Compound; Symmetry; Case; measured; Method; Remark; Result
ordered Ga₀.₇₅Al₀.₂₅Sb; P4̄3m, cubic; Ga-site vacancy; -; r2SCAN+rVV10 with HSE06 band edges; further charges may be stable; "ZPL energy for electron capture by the -2 charge state 0.58 eV; Franck-Condon shift dFC for capture of an electron by a center of charge -2 0.19 eV; mean phonon energy of the q → q − 1 electron-capture transition with q = -2 18 meV; HR factor S, lower limit (e⁻ capture, charge state -2) 10.3; classical ΔEb for nonradiative electron capture at charge -2 0.21 eV; luminescence band maximum for radiative capture of an electron by the defect with charge -2 0.39 eV"
B₄Hf₃MoW₂; Amm2, orthorhombic; -; -; DFT (r2SCAN); -; formation enthalpy -0.60 eV per atom
AsBi₂Sc₂Sr₂; I4/mmm, tetragonal; -; -; r2SCAN+rVV10; -; "shear modulus 27.6 GPa; elastic modulus 69.3 GPa; ν 0.25; crystallographic density Dx 5.79 g cm⁻³; incompressibility K 46.8 GPa; universal anisotropy 1.4"
Ba₄O₁₀Ti₃; Fmm2, orthorhombic; n-type carriers; -; HSE06+SOC; -; "S (300 K, doping 1e+18 cm⁻³) -589 uV/K; S (300 K, doping 1e+19 cm⁻³) -391 uV/K; S (300 K, doping 1e+20 cm⁻³) -192 uV/K; S (300 K, doping 1e+21 cm⁻³) -40 uV/K"
Mn2CoPt2Fe3; Amm2; -; -; DFT (PBEsol); -; average volume per atom 12.7 A^3/atom
FeZn₃Zr₂; R3̄m, rhombohedral; -; -; r2SCAN+SOC; -; spin magnetization μ₀M 0.07 T
fluorite-type PtSn₂; Fm3̄m, cubic; -1.2% biaxial strain in the (110) plane; -; DFT (r2SCAN); -; "crystallographic density Dx 10.63 g cm⁻³; ⟨dNN⟩ 2.784 Å; shortest Pt–neighbor distance in the first coordination shell 2.784 Å; d_max from Pt to its first coordination shell 2.815 Å; strain perpendicular to the (110) plane 1.528 %"
Ni5Al; Cmmm; -; -; DFT (r2SCAN); -; "C_abs/V of a small sphere in water (400–700 nm) 16 μm²/μm³; C_abs/V of a small sphere in water (700–1350 nm) 3.7 μm²/μm³"
Br₆MgTiTl; Cc, monoclinic; -; -; r2SCAN+U+rVV10; -; magnetic moment 0.11 μ_B/atom
Ti2MoGe2; P4/mbm; -; -; DFT (r2SCAN); -; "CIE L* 76; a* coordinate in CIELAB color space 0.00; color parameter b* -2; CIELAB chroma C* 2"
BaO₈P₂Zn₂; P2₁/c, monoclinic; -; -; hybrid DFT (HSE06); -; calculated band gap 6.12 eV
Bi₆NbO₁₂; R3̄, rhombohedral; -; -; DFT (r2SCAN); -; B0 76 GPa
Cu₃LaSi; I4mm, tetragonal; -; -; DFT (r2SCAN); -; "bare plasma frequency ωpl 4.53 eV; √⟨v_F²⟩ 4.65 ×10⁵ m/s; figure of merit ρ0λ 13.1 ×10⁻¹⁶ Ω m²; minimum plasma frequency 4.39 eV; ωp,max 4.82 eV; product of resistivity and electron mean free path along the most favourable axis 12.9 ×10⁻¹⁶ Ω m²"
Fm-3m TaN(100) on R-3m Ba3V2O8(01-12); -; -; -; r2SCAN+rVV10; -; "minimum distance across the interface d_min 2.12 Å; interface dipole barrier 0.94 eV"
BCsF₄; Pnma, orthorhombic; K substituting for Cs, in the growth that favours it most; -; r2SCAN with HSE06 band edges; -; defect formation enthalpy with the Fermi energy at midgap 0.22 eV
BBa₂BrO₃; P3̄m1, trigonal; N substituting for O; -; r2SCAN with HSE06 band edges; -; "number of unpaired electrons per defect of charge +1 2; number of unpaired electrons per defect of charge 0 1; number of unpaired electrons per defect of charge -1 0.00"
BaH₉Mn; P6₃/mmc, hexagonal; -; -; r2SCAN shifted to the HSE06 gap; -; "long-wavelength limit of the optical refractive index n∞ 1.95; ε∞ 3.82; real refractive index (589 nm) 2.01; Δn(λ → ∞) 0.054; Δn(589 nm) 0.060; V-number 26"
IrLi₂PdSc₂Sn₂; P4̄m2, tetragonal; -; -; DFT (r2SCAN); -; electronic DOS at the Fermi energy 0.42 per eV per atom
K4(H6TeO6)(P4O12)·2H2O; C2/c; -; -; r2SCAN shifted to the HSE06 gap; -; "index of refraction at 43° to the a-axis for a wavelength of 589 nm 1.54; refractive index nb at 589 nm 1.55; refractive index at 589 nm at 34° to the c axis 1.56"
Pt4Au2Si7; C2/m; -; -; DFT (r2SCAN); -; "C_abs/V of a small sphere in water (400–700 nm) 14 μm²/μm³; C_abs/V of a small sphere in water (700–1350 nm) 4.6 μm²/μm³"
As₄CdCuGe₂; I4̄, tetragonal; -2.4% biaxial strain in the (001) plane; -; hybrid DFT (HSE06); -; calculated band gap 0.00 eV
AuIr₅; P4/mmm, tetragonal; -; -; SG4; -; "DOS within ~0.2 eV of EF 0.916 states/eV per atom; GH 162.8 GPa; Young's modulus E in the Hill approximation 420.4 GPa; c11 623.2 GPa; c12 180.7 GPa; c13 239.2 GPa"
Br₃Pb; C2/m, monoclinic; -; -; r2SCAN+SOC; -; "VB spin splitting 0.00 meV; valence-band spin-splitting constant 0.00 eV Å; magnitude of the conduction-band spin splitting 0.00 meV; conduction-band spin-splitting coefficient α 0.00 eV Å"
GaInO₃ II; -; -; volume = 11.42 Å³/atom (diffraction); DFT-LDA; -; average volume per atom 11.4 A^3/atom
In₅O₁₂Y₃; Ia3̄d, cubic; -; -; DFT (r2SCAN); -; "avg. Bader vol. (Y) 12.7 Å³; avg. Bader vol. (In) 13.5 Å³; avg. Bader vol. (O) 14.1 Å³"
Ga₄O₈Si; C2/m, monoclinic; Mg substituting for Ga, site 4i at 0.24 0 0.64; -; DD-RSH-CAM; further charges may be stable; "(0/-) thermodynamic transition level above the valence band edge 2.14 eV; (0/-) thermodynamic transition level below the conduction band edge 4.19 eV"
Mg2Ir3Sn; R-3m; -; -; DFT (r2SCAN); -; magnetic moment 0.13 μ_B/atom
rhombohedral Ca₃O₅Si; R3m, rhombohedral; -; refractive index = 1.722 (hexagonal, at 589 nm, in the basal plane), size of the birefringence = 0.006 (hatrurite, at 589 nm, approximate value, natural mineral); hybrid DFT (HSE06); -; "ε∞ 2.90; refractive index 1.70; birefringence 0.004; optical reflectivity at photon energies below Eg 0.067; high-frequency polarizability α∞ 11.5 Å³ per formula unit"
Cd₂HgO₆Zn₃; P3m1, trigonal; -; -; DFT (r2SCAN); -; average volume per atom 14.0 A^3/atom
Pb₄Se₂SnTe₃; R3m, rhombohedral; at 2 GPa; -; MACE-MPA-0 (machine-learned potential); -; average volume per atom 31.3 A^3/atom
As₂₈Ge₂₈Te₂₃Se₂₁ glass; -; -; -; r2SCAN+rVV10; a learned potential made the glass; mass density ρm 4.96 g cm⁻³
Na₂O₁₂P₄Pb; P4/nbm, tetragonal; -; -; DFT (r2SCAN); -; "electric field gradient Vzz at Na 1.73 ×10²¹ V/m²; (Vxx − Vyy)/Vzz at the Na site 0.86; abs(CQ) for Na 4.36 MHz; highest-frequency Na NQR line 2.43 MHz; electric field gradient Vzz at Pb 1.80 ×10²¹ V/m²; (Vxx − Vyy)/Vzz at the Pb site 0.00"